r²SCAN predicts that BaCuSi2P3 (#11) has an energy of formation of -0.58 eV per atom. r²SCAN predicts that BaLa (#129) has a unscreened plasma energy of free electrons of 2.67 eV, a least unscreened plasma energy over polarisations of 2.13 eV, a lowest plasmon of 7.89 eV, a plasmonic quality −ε1/ε2 at 633 nm of 0.50, a sunlight absorbed by an opaque piece of 39 % and a daylight through a 10 nm film of 34 %. r2SCAN+rVV10 with HSE06 band edges predicts that a vacancy on the W sublattice in ordered W0.5Mo0.5S2 (#38) (Δμ at the growth limit of lowest defect ΔHf) (remark: further charges may be stable) has a formation energy with Fermi level in mid gap of 3.90 eV. Experiment gives Ni8N (Fm-3m) a = 7.25 Å (film, electron diffraction). GGA-PBEsol predicts that Ni8N (#225) (ferromagnetically ordered) has a lattice constant a of 7.119 Å, a density of 8.903 g/cm³ and a mean distance to the nearest neighbour of 1.984 Å. HSE06 + spin-orbit coupling gives AlP0.875Sb0.125/AlAs on GaAs(110) an electron barrier from the first layer into the second of 0.256 eV, a hole barrier from the first layer into the second of 0.030 eV, a calculated first layer's gap of 1.683 eV and a calculated second layer's gap of 1.969 eV. DD-r2SCANH predicts that rhombohedral lanthanum oxyfluoride has a calculated smallest direct gap of 7.011 eV. r2SCAN+rVV10 with HSE06 band edges predicts that a WSTe/GaSe heterobilayer (remark: this method failed a lab check: barrier for holes) has a hole barrier from the lower sheet into the upper of -1.667 eV. r²SCAN predicts that Cu3FeS4 (P-43m) has a log moment slope with log volume of 0.12 and a hydrostatic bulk modulus of 43.2 GPa.